Calculated properties

At the DFT (PBEsol) level, GAG in Ia3̄d, no. 230 (remark: without LO-TO splitting) shows a top zone-centre optical mode of 831 cm^-1.
According to HSE06 hybrid DFT, C11b AlCr₂ in I4/mmm, no. 139 (+0.8% biaxial strain in the (110) plane) (remark: without LO-TO splitting) has a top zone-centre optical mode of 434 cm^-1.
At the r2SCAN meta-GGA level, tetragonal ruthenium sesquisilicide in P4̄c2, no. 116 (remark: without LO-TO splitting) shows a top zone-centre optical mode of 528 cm^-1.
At the PBEsol0 level, Ba4N2FCl in R-3m (remark: without LO-TO splitting) shows a top zone-centre optical mode of 446 cm^-1.
According to r2SCAN meta-GGA, Y₂SbO₂ in I4/mmm, no. 139 (remark: without LO-TO splitting) has a top zone-centre optical mode of 546 cm^-1.
At the r2SCAN meta-GGA level, AlBNP in Pmm2 (-3% biaxial strain in the (010) plane, other dimensions held) (remark: without LO-TO splitting) shows a top zone-centre optical mode of 851 cm^-1.
At the rVV10 level, fluorite-type SrCl2 in Fm-3m (remark: without LO-TO splitting) shows a top zone-centre optical mode of 185 cm^-1.
At the r2SCAN meta-GGA level, strontium orthostannate in Cmce, no. 64 (-3% biaxial strain in the (100) plane) (remark: without LO-TO splitting) shows a top zone-centre optical mode of 792 cm^-1.
At the HISS level, rock-salt zirconium mononitride (+4.5% shear strain between [001] and [110]) (remark: without LO-TO splitting) shows a top zone-centre optical mode of 529 cm^-1.
According to DFT (PBEsol), zinc telluride in F4̄3m, no. 216 (+0.8% uniaxial strain along [111]) (remark: without LO-TO splitting) has a top zone-centre optical mode of 181 cm^-1. As measured, unstrained ZnTe (F-43m) has a highest zone-centre phonon of 176.8 cm⁻¹ (inelastic neutron scattering at room temperature).
According to DFT (PBE), cubic BZO in Pm3̄m, no. 221 (remark: without LO-TO splitting) has a top zone-centre optical mode of 471 cm^-1. Experiment gives it a highest zone-centre phonon of 516 cm⁻¹ (cubic perovskite, single crystal, infrared reflectivity with Kramers-Kronig analysis).
According to r²SCAN+U, CrCuF₅ in C2/c, no. 15 (remark: without LO-TO splitting) has a top zone-centre optical mode of 655 cm^-1.
According to SevenNet-0 (machine-learned potential), TiZrMg₂O₆ in P4/mmm, no. 123 (remark: without LO-TO splitting) has a top zone-centre optical mode of 849 cm^-1.
At the r²SCAN+U level, MgFeSnO4 in Imma (remark: has imaginary modes; without LO-TO splitting) shows a top zone-centre optical mode of 632 cm^-1.
According to DFT (PBEsol), Al₈CoTi₂ in P4/mmm, no. 123 (remark: without LO-TO splitting) has a top zone-centre optical mode of 392 cm^-1.
According to r2SCAN meta-GGA, Ni₂HfMg in Fm3̄m, no. 225 (remark: without LO-TO splitting) has a top zone-centre optical mode of 304 cm^-1.
According to r2SCAN meta-GGA, magnesium iron hexahydride in Fm3̄m, no. 225 (+4.5% shear strain between [110] and [001]) (remark: without LO-TO splitting) has a top zone-centre optical mode of 1983 cm^-1. Measurements on unstrained Mg2FeH6 (Fm-3m) find a highest zone-centre phonon of 1873 cm⁻¹ (Raman and inelastic neutron scattering).
According to r2SCAN meta-GGA, ZnAu₂Sr₂Si₅ in Amm2, no. 38 (+1% uniaxial strain along [100]) (remark: without LO-TO splitting) has a top zone-centre optical mode of 351 cm^-1.
At the DFT (PBEsol) level, Cd3SeTe2 in I-4m2 (remark: without LO-TO splitting) shows a top zone-centre optical mode of 168 cm^-1.
At the MACE-MPA-0+D3(BJ) (machine-learned potential) level, calcium thioaluminate in I422, no. 97 (remark: without LO-TO splitting) shows a top zone-centre optical mode of 510 cm^-1.
According to r²SCAN+U, InNiNa₂F₇ in Pnma, no. 62 (remark: without LO-TO splitting) has a top zone-centre optical mode of 544 cm^-1.
According to r²SCAN+D3(BJ), Sc3AlO6 in R-3 (remark: without LO-TO splitting) has a top zone-centre optical mode of 717 cm^-1.
According to r²SCAN+U, TaTiO₄ in P2₁/c, no. 14 (remark: without LO-TO splitting) has a top zone-centre optical mode of 863 cm^-1.
According to r2SCAN meta-GGA, orthorhombic cadmium diphosphide (remark: without LO-TO splitting) has a top zone-centre optical mode of 464 cm^-1. When CdP2 (P43212) is measured, the highest zone-centre phonon is 465.7 cm⁻¹ (single crystal, infrared reflectance).